CsCu₃TiS₄ in Pma2, no. 28
functional: GGA-PBE
volumetric mass density: 3.60 g cm⁻³
energy relative to competing phases: -57 meV atom⁻¹
atomisation energy per atom: 4.08 eV per atom

Li2CoRhO4 in R-3m
functional: GGA-PBEsol
V/N: 9 Å³ per atom

Cu(HCO2)2 in P21/c
functional: r²SCAN
calculated lowest direct bandgap: 1.92 eV

tetragonal double perovskite Sr₂GaSbO₆
functional: r²SCAN
magnetic moment per atom: 0.0 μ_B/atom

KFeO2 in Ima2
functional: r²SCAN+U
volumetric mass density: 3.29 g cm⁻³
energy relative to competing phases: 24 meV atom⁻¹

Mn4Ni7Ga4 in P-43m
functional: r²SCAN
V/N: 13 Å³ per atom

MgSiTe₃ in C2/m, no. 12
functional: r²SCAN+rVV10
volumetric mass density: 4.51 g cm⁻³
energy relative to competing phases: 60 meV atom⁻¹
atomisation energy per atom: 3.23 eV per atom

YFeCo₃B in P6/mmm, no. 191
functional: r²SCAN
net magnetization: 0.00 T
magnitude of the spin polarisation of the Fermi-level density of states: 0.0 %
ferromagnetic stabilization energy relative to the lowest competing magnetic order: -8 meV per magnetic atom
lab value: saturation moment per atom 0.717 μB

Ba₂HfSe₄ in I4/mmm, no. 139
functional: HSE06
calculated E_g: 1.2 eV

AgAuBr2 in Pccm
functional: r²SCAN
electron effective mass for density of states calculations: 0.47 m_e
lightest principal electron mass: 0.28 m_e
heaviest principal electron mass: 0.88 m_e
splitting between the lowest and next conduction bands at the conduction band minimum: 0.90 eV
hole density-of-states effective mass: 0.57 m_e
smallest principal effective mass of holes: 0.25 m_e

MgMnGe(001) in P4/nmm, no. 129, 19.3 Å thin film
functional: GGA-PBE
calculated E_g: 0.0 eV

K₂BaMnV₂O₈ in P3̄m1, no. 164
functional: r²SCAN+U
remark: the magnetic order is undecided
largest atomic magnetic moment: 4.23 μB
net magnetization: 0.28 T
ferromagnetic stabilization energy relative to the lowest competing magnetic order: 0.0 meV per magnetic atom

LuCoB4 in Cmmm
functional: r²SCAN
volumetric mass density: 8.52 g cm⁻³
atomisation energy per atom: 6.27 eV per atom
Fermi-level density of states: 0.26 per eV per atom

PaCF in R-3m
functional: HSE06
calculated E_g: 1.4 eV

Hg₂Zn₃SeTe₄ in Imm2, no. 44, +1.5% (001) biaxial strain
functional: LDA
remark: doubtful: the gap is so narrow that the bands may be crossed or inverted
calculated E_g: 0.1 eV

K₂Sr₂NCl₃ in R3̄m, no. 166
functional: r²SCAN
volumetric mass density: 2.98 g cm⁻³
energy relative to competing phases: 38 meV atom⁻¹
atomisation energy per atom: 3.67 eV per atom

BaCdPb in P6₃mc, no. 186
functional: r²SCAN
modulus of rigidity: 19 GPa
Young's modulus E: 46 GPa

(Nb, O) co-doped MoS₂–5% WS₂ (10^20.6 cm⁻³ Nb, 10^16.3 cm⁻³ O) annealed at 675 °C after growth at 1100 °C in 10^−4 bar of hydrogen at anion share 0.75
functional: r²SCAN
remark: hydrogen from H2 or its compound with the anion, whichever gives it the lower chemical potential
log₁₀ of the hole density in cm⁻³: 20.60
log10 of the solubility limit in cm⁻³: 20.85
chemical-potential supersaturation: -0.187 eV

SrCuScSe₃ in P2₁/m, no. 11
functional: r²SCAN
high-frequency dielectric constant ε_∞ (r2SCAN): 7.39

BaInGaH in P3m1, no. 156
functional: r²SCAN
volumetric mass density: 5.65 g cm⁻³
energy relative to competing phases: 115 meV atom⁻¹
atomisation energy per atom: 2.88 eV per atom
Fermi-level density of states: 0.35 per eV per atom

Ca(OH)2 in P-3m1
functional: r²SCAN+rVV10
magnetic moment per atom: 0.0 μ_B/atom

KAuBr4 in C2/c
functional: r²SCAN+rVV10
V/N: 31 Å³ per atom
lab value: KAuBr4 (P21/c): volume 31.79 Å³/atom (293 K, diffraction)

SrIn₂Ta₂O₇ in C2/m, no. 12
functional: r²SCAN+rVV10
volumetric mass density: 7.64 g cm⁻³
atomisation energy per atom: 6.31 eV per atom

zinc-blende cadmium(II) telluride, +2% (001) biaxial strain
functional: LDA
lowest optical phonon frequency at Γ (imaginary shown as negative): 143.0 1/cm